Values from experiment

In the laboratory, Ti2AlN (MAX phase, P63/mmc, Z = 2) shows a conventional cell volume of 104.7 Å³.
According to lab measurements, LaS (Fm-3m, 8 atoms per cell) has a conventional cell volume of 200.2 Å³.
In the laboratory, BaRh2As2 (tetragonal ThCr2Si2 type, I4/mmm, Z = 2, 293 K, single crystal X-ray diffraction) shows a conventional cell volume of 210.6 Å³.
According to lab measurements, VCdO3 (Pnma, Z = 4, diffraction) has a conventional cell volume of 267.8 Å³.
According to lab measurements, CaMg2H24Cl6O12 (R-3, hexagonal axes, Z = 3, diffraction) has a conventional cell volume of 1541 Å³.
In the laboratory, BaV13O18 (R-3, hexagonal axes, Z = 3, diffraction) shows a conventional cell volume of 968.6 Å³.
According to lab measurements, Bi2MoO6 (Pca21, 36 atoms per cell, diffraction) has a conventional cell volume of 490.2 Å³.
In the laboratory, Cu4H6C6N9Cl3O (P63/mmc, 58 atoms per cell, 293 K, diffraction) shows a conventional cell volume of 697.5 Å³.